Within DFT (r2SCAN), RbNpO3 (space group Pm-3m) is found to have a formation energy from the elements of -2.95 eV atom⁻¹.
NaGe2Si4 (space group Cmcm) was studied in r2SCAN+rVV10, where its magnetic moment per atom equals 0.00 μB per atom.
B1 SrS (+1.5% biaxial strain in the (001) plane) was studied in DFT-PBEsol, where its ρ equals 3.646 g/cm³, its average distance from each atom to its closest neighbor equals 2.971 angstrom, its d_min(Sr–first shell) equals 2.971 angstrom, its distance from strontium to the furthest atom in its first coordination sphere equals 3.029 angstrom and its strain perpendicular to the (001) plane equals -0.443 %. Experimentally, unstrained SrS (NaCl type, Fm-3m) has a density of 3.7 g/cm³.
The (11-20) surface of MgPb3 (space group P-6m2) (7.0 Å film) was studied in optB88-vdW, where its theoretical band-gap energy equals 0.00 eV.
bcc Ta was studied in DFT-PBEsol, where its V/N equals 17.7 A^3/atom. When it is measured, the volume is 18.01 Å³/atom (diffraction).
Within hybrid DFT (HSE06), ZnCo2Se4 (space group Fd-3m) is found to have a theoretical smallest direct gap of 1.80 eV.
Within PET-OMat-S (machine-learned potential), GaAlPSb (space group Pmm2) (remark: without LO-TO splitting) is found to have an ω_max(Γ) of 381 cm^-1.
Tl2MgTe2 (space group P-3m1) was studied in r2SCAN+rVV10, where its ρ equals 7.18 g/cm³, its cohesion energy equals 2.86 eV atom⁻¹ and its density of states at the Fermi energy equals 0.07 per eV per atom.
Within DFT-PBEsol, Li2ZrN2 (space group P-3m1) (+0.8% biaxial strain in the (0001) plane) is found to have an a of 3.285 angstrom, a length of lattice vector c of 5.394 angstrom, a ρ of 4.385 g/cm³, an average distance from each atom to its closest neighbor of 2.118 angstrom, a d_min(N–first shell) of 2.086 angstrom and a distance from nitrogen to the furthest atom in its first coordination sphere of 2.243 angstrom. Experiment gives unstrained Li2ZrN2 (P-3m1) a = 3.282, c = 5.46 Å.
Within a calculation of effective masses (r2SCAN on HSE06's structure, without spin-orbit coupling), ordered GaSb0.2P0.8 (space group Imm2) is found to have a minimum eigenvalue of the hole effective-mass tensor of 0.11 m_e, a mh* along the heaviest direction of 31.46 m_e, a vertical energy spacing from the valence band edge to the next band below of 1.14 eV, a minimum energy separation to the next conduction band for states near the CBM of 0.12 eV, a minimum splitting between the top two valence bands near the VBM of 0.55 eV and a r2SCAN mean effective mass m* of the heavier carrier type of 0.30 m_e.
NaLiF2 (space group P-4m2) was studied in r2SCAN+rVV10, where its magnetic moment per atom equals 0.00 μB per atom.
Bi2CoFeO6 (space group P4mm) (double counting: following, kelvin: 600) was studied in PBEsol+DMFT at 600 K, where its magnetic-ion share of the DMFT DOS at the gap edge where that share is smaller (0 if gapless or if a wide band sets the gap) equals 0.0 %.
Within r2SCAN+rVV10, K2BaBr4 (space group I-42d) is found to have a theoretical band-gap energy of 5.16 eV.
α-HgI2 (space group P42/nmc) was studied in r2SCAN+rVV10, where its ρ equals 6.25 g/cm³ and its cohesion energy equals 1.54 eV atom⁻¹. Experimentally, HgI2 (P42/nmc) has a density of 6.36 g/cm³ (α, tetragonal, red, 293 K) and a cohesive energy of 1.31 eV per atom (heats of formation).
K6Fe2Ge5As7 (space group Cm) was studied in DFT (r2SCAN), where its theoretical band-gap energy equals 0.06 eV.
Within phonons alone in r2SCAN, at 300 K, RbRh2P2 (space group I4/mmm) is found to have an electronic mean free path ℓ at room temperature calculated with r²SCAN of 12.8 nm.
calcite CaCO3 (space group R-3c) (+3% uniaxial strain along [0001]) was studied in DFT-PBEsol, where its direction-averaged hole mass mh (harmonic mean) equals 2.452 m_e, its E(ε) − E(0) equals 1.560 meV/atom and its uniaxial stress (+ tensile, − compressive) equals 1.626 GPa.
CsGeH3 (space group Cm) was studied in r2SCAN+rVV10, where its magnetic moment per atom equals 0.00 μB per atom.
Within r2SCAN+rVV10, Cd2OF2 (space group P-3m1) is found to have a magnetic moment per atom of 0.00 μB per atom.
fcc La (space group Fm-3m) was studied in DFT-PBE, where its formation energy from the elements equals 0.01 eV atom⁻¹.
Ga9Sb7H2Te2 (space group Amm2) was studied in r2SCAN+D4, where its magnetic moment per atom equals 0.00 μB per atom.
Rb2K5CaH4 (space group P4/mmm) was studied in DFT (r2SCAN), where its V/N equals 42.5 A^3/atom.
CsK2Zn3As3 (space group P63/mcm) was studied in r2SCAN+rVV10, where its ρ equals 4.24 g/cm³, its energy relative to competing phases equals 22 meV/atom and its cohesion energy equals 2.44 eV atom⁻¹.
K3VO3(OH) (space group P21/m) was studied in r2SCAN+U+rVV10, where its V/N equals 15.0 A^3/atom.